NTaW [P3m1, no. 156] / r²SCAN / B0: 319 GPa
Cu2La [P6/mmm, no. 191] / r²SCAN / B0: 72 GPa
Ir2RbSi2 [I4/mmm, no. 139] / r²SCAN / B0: 46 GPa
Heusler Ni2HfAl [Fm-3m] / r²SCAN / B0: 174 GPa
BaRhSn [P4/nmm] / r²SCAN / B0: 31 GPa
B2 AgMg [Pm-3m, no. 221], at 5 GPa / GGA-PBEsol / B0: 95 GPa [experimental value: AgMg (Pm-3m) at ambient pressure: bulk modulus = 66.2 GPa (single crystal, 250 K, adiabatic)]
B2Ru [Fddd, no. 70] / PET-OMAD-S (machine-learned potential) / B0: 293 GPa [experimental value: B2Ru (Pmmn): bulk modulus = 281 GPa (X-ray diffraction under pressure)]
Cl3CsZn [Pm-3m, no. 221] / PBEsol+D3 / B0: 44 GPa